We ran HSE on YAl₇N₈(001) surface (Cm) (terminated by YAlN₂ over Al₂N₂, from the bulk band edges) and found that its surface ionization energy is 3.85 eV.

We ran HSE on the (100) surface plane of spurrite (Ca₅Si₂O₈(CO₃)) (terminated by a half-occupied layer of Ca over O, O, C, 2 O, O, Ca, Si, Ca, 2 O, 2 O, Ca, Si, Ca, O, 2 O, C, O, O, 2 Ca and O, from the bulk band edges) and found that its surface ionization energy is 4.95 eV.

We ran r²SCAN on BiAuO₂(001) surface (P2₁/m) and found that its surface ionization energy is 4.94 eV.

When potassium tritelluride(201) surface (Pnma) (terminated by 2 Te over Te, from the bulk band edges) is calculated with HSE, the surface ionization energy is 4.63 eV.

When Sr₃BiP(100) surface (Pnma) (terminated by 2 Sr over Bi, from the bulk band edges) is calculated with HSE, the surface ionization energy is 2.61 eV.

When Ca₂CoWO₆(001) surface (P2₁/c) (terminated by Ca₂O₂ over 2 O, from the bulk band edges) is calculated with HSE, the surface ionization energy is 4.75 eV.

We ran HSE on C₇H₈BNO₂(001) surface (P2₁2₁2₁) (terminated by H over CH, H, H, CO, H, BO, C, HN and CH, from the bulk band edges) and found that its surface ionization energy is 6.80 eV.

We ran HSE on Zn₃Se₂S(010) surface (Cc) (terminated by Zn₂SeS over Zn₂Se₂, from the bulk band edges) and found that its surface ionization energy is 6.33 eV.

We ran GGA-PBEsol on rubidium hexaiodopalladate(101) surface (I4/m) (film thickness 6.3 Å) and found that its surface ionization energy is 5.40 eV.

In the lab, CuSCN (P63mc) shows a surface ionisation energy of 5.67 eV (film, UPS). When hexagonal beta-copper thiocyanate(10-10) surface (terminated by CuSCN over CuSCN, from the bulk band edges) is calculated with HSE, the surface ionization energy is 5.54 eV.